Computed values

[DFT-r2SCAN] Cu3RhO6 (R3): net moment = 0.20 μB/atom
[r2SCAN+rVV10] Ga2PaBr6 (R-3): net moment = 0.11 μB/atom
[r2SCAN+rVV10] La2MgSb4 (P-4m2): net moment = 0.00 μB/atom
[r2SCAN+U] Mo2O3F (Cmcm): net moment = 0.83 μB/atom
[r2SCAN+rVV10] Rb3Ba2NpSe6 (C2/m): net moment = 0.00 μB/atom
[r2SCAN+U] Ba2CuIrO6 (I4/mmm): net moment = 0.00 μB/atom
[DFT-r2SCAN] VFe4Ir (C2/m): net moment = 1.59 μB/atom
[DFT-r2SCAN] MnCu12Ga3 (P4/mmm): net moment = 0.00 μB/atom
[r2SCAN+U] MnGaIrO6 (C2/c): net moment = 0.00 μB/atom
[PBE0] spinel ZnCr2Se4: net moment = 0.86 μB/atom; vs expt.: saturation moment per atom = 0.8571 μB (spinel, 2 K, magnetisation)
[BLYP] MnFePtGa (F-43m): net moment = 1.09 μB/atom
[DFT-r2SCAN] GaCrTaO6 (P42nm): net moment = 0.22 μB/atom
[DFT-HSE06] YAgBi2S5 (C2/m): net moment = 0.00 μB/atom
[DFT-r2SCAN] Y4AgIn (P4/mmm): net moment = 0.42 μB/atom
[r2SCAN+U] CaVAs2O7 (P21/c): net moment = 0.00 μB/atom
[r2SCAN+U] RaCuOsO5 (C2/c): net moment = 0.00 μB/atom
[DFT-r2SCAN] FePt2Zn (P4/mmm), +1.2% biaxial strain in the (001) plane: net moment = 0.93 μB/atom
[DFT-HSE06] indium tellurate (P312): net moment = 0.00 μB/atom
[DFT-r2SCAN] Ba2CuWO6 (I4/mmm): net moment = 0.00 μB/atom
[DFT-r2SCAN] Ba2PaBi3 (C2/m): net moment = 0.00 μB/atom
[DFT-r2SCAN] Fe2AgAl3 (P4/mmm): net moment = 0.17 μB/atom
[r2SCAN+U] KCeCdCl6 (P-31c): net moment = 0.11 μB/atom
[LDA+U] GdGaAl3 (I4mm): net moment = 1.43 μB/atom
[DFT-r2SCAN] ScGaS3 (C2/c): net moment = 0.00 μB/atom
[r2SCAN+SOC] NbTa2Fe3 (P4/mmm): net moment = 0.52 μB/atom
[DFT-r2SCAN] Sc3TiGa4 (Pmma): net moment = 0.16 μB/atom
[DFT-r2SCAN] Sr2Eu2SnF10 (I4/mmm): net moment = 0.93 μB/atom
[DFT-r2SCAN] VWPd6 (P-6m2): net moment = 0.18 μB/atom
[r2SCAN+U] NaCrZr2F11 (C2/m): net moment = 0.00 μB/atom
[DFT-r2SCAN] Rb4NaZn3F12 (Im-3m): net moment = 0.05 μB/atom
[DFT-HSE06] Mg2Al3O6 (I-43m): net moment = 0.00 μB/atom
[DFT (LDA)] Mn2Cr3GaS8 (R-3m) (remark: not the ground state; doubtful: the run may have ended in a false, metastable or unconverged electronic or spin state): net moment = 0.00 μB/atom